The measured electron affinity of rhenium is 5.8 kJ/mol. What is the electron affinity of osmium? It is 104 kJ/mol. What is the electron affinity of ytterbium? It is zero or negative, since the atom doesn't bind an extra electron. The electron affinity of europium is 11 kJ/mol.